1. Rh$_2$PbTl$_2$O$_6$ (C2/m): HSE06 calculated minimum direct band gap 1.79 eV, bandgap calculated with spin–orbit coupling (SOC) 1.69 eV, calculated E$_g$^dir (with SOC) 1.76 eV
2. Al$_3$CuRh$_2$Zr$_3$ (P$\bar{6}$2m): r2SCAN mean atoms-in-molecules (AIM) basin volume for Zr 14.1 Å³, mean atoms-in-molecules (AIM) basin volume for Rh 25.3 Å³, mean atoms-in-molecules (AIM) basin volume for Cu 23.8 Å³, mean atoms-in-molecules (AIM) basin volume for Al 12.0 Å³
3. Ne (Fm-3m): HSE06+BSE (remark: doubtful: the result may owe much to the strain of another method's geometry) ground-state direct-exciton binding energy 3.926 eV, energy of the first bright exciton 10.78 eV, refractive index at 589 nm including excitonic effects 1.163 [measured: Ne (Fm-3m): exciton binding = 4.22 eV (by optical transmission, on a film)]
4. TiRh2Al3 (P4/mmm), +1.5% biaxial strain in the (001) plane, other dimensions held: PBEsol DOS within ~0.2 eV of E$_F$ 0.419 states/eV per atom, E$_{strain}$ 7.256 meV/atom, ⟨σ$_∥$⟩ (tension positive) 5.409 GPa
5. vacancy-ordered double perovskite cesium chloroplatinate, uniaxial [110] strain of +0.8%: DSH calculated band gap 5.13 eV [measured: unstrained Cs2PtCl6 (Fm-3m): optical gap = 2.16 eV (powder)]
6. Ga$_4$FeSc$_2$Ge$_2$ (I4/mmm): MACE-MPA-0 (machine-learned potential) cell volume per atom 17.5 Å³ per atom
7. AlClBrI (P2$_1$/m): HSE06+D3 calculated band gap 4.64 eV
8. In$_2$Zn$_2$La (I4/mmm): r2SCAN shear modulus μ 44.9 GPa, E 111 GPa, Poisson's ratio 0.24, mass per unit volume 7.36 g/cm3, B 69.8 GPa, universal anisotropy factor A$_U$ 0.21
9. Au$_2$Pd$_3$La$_3$ (P$\bar{6}$2m): r2SCAN abs. cross section per particle volume (small sphere in water, 400–700 nm) 17 μm²/μm³, abs. cross section per particle volume (small sphere in water, 700–1350 nm) 8.1 μm²/μm³
10. ZrY$_3$Li$_3$O$_8$ (C222): r2SCAN mean atoms-in-molecules (AIM) basin volume for Li 3.6 Å³, mean atoms-in-molecules (AIM) basin volume for Y 12.4 Å³, mean atoms-in-molecules (AIM) basin volume for Zr 10.4 Å³, mean atoms-in-molecules (AIM) basin volume for O 17.5 Å³
11. NiAsS4 (C2/m): rev-vdW-DF2 DOS within ~0.2 eV of E$_F$ 0.581 states/eV per atom
12. Ti$_3$Te$_4$Se$_2$ (P3m1): HSE06 bandgap calculated with spin–orbit coupling (SOC) 0.00 eV